DFT results

## olivine-type YNaGeO₄
HSE06 results
calculated minimum direct band gap: 5.70 eV
bandgap calculated with spin–orbit coupling (SOC): 5.54 eV

## Ba3Sr3Mo2N8 in P212121
r2SCAN results
calculated minimum direct band gap: 2.50 eV

## cesium silver aluminum arsenide Cs₂AgAlAs₂ in Ibam
r2SCAN+rVV10 results
calculated minimum direct band gap: 1.24 eV

## strontium yttrium indium sulfide Sr₂YInS₅ in Cmc2₁
HSE06 results
calculated minimum direct band gap: 2.83 eV
bandgap calculated with spin–orbit coupling (SOC): 2.82 eV

## AlSnO₄B in Pnma
HSE06 results
calculated minimum direct band gap: 3.66 eV
bandgap calculated with spin–orbit coupling (SOC): 3.64 eV
calculated direct band gap with SOC: 3.64 eV
experimental value: band gap 3.69 eV (powder, UV/Vis diffuse reflectance)

## cesium lanthanum erbium selenide Cs₃LaEr₂Se₆ in C2/m
HSE06 results
remark: 4f levels left out
calculated minimum direct band gap: 3.07 eV

## Ba₃V₂O₁₈P₄ in P1̄
HSE06 results
calculated minimum direct band gap: 3.23 eV
bandgap calculated with spin–orbit coupling (SOC): 3.22 eV

## C₁₂H₁₇N₃O₇ in P1̄
HSE06 results
calculated minimum direct band gap: 3.23 eV
bandgap calculated with spin–orbit coupling (SOC): 3.21 eV

## ZnMgSi₂P₄ in I4̄
HSE06 results
calculated minimum direct band gap: 2.01 eV

## MnLiP₂S₆ in C2/c
HSE06 results
calculated minimum direct band gap: 1.16 eV

## nickel hafnium oxide NiHf₂O₅ in P1̄
r2SCAN+U results
calculated minimum direct band gap: 3.19 eV

## francium cobalt chloride Fr₃CoCl₅ in I4/mcm
r2SCAN+U+rVV10 results
calculated minimum direct band gap: 3.64 eV
bandgap calculated with spin–orbit coupling (SOC): 3.56 eV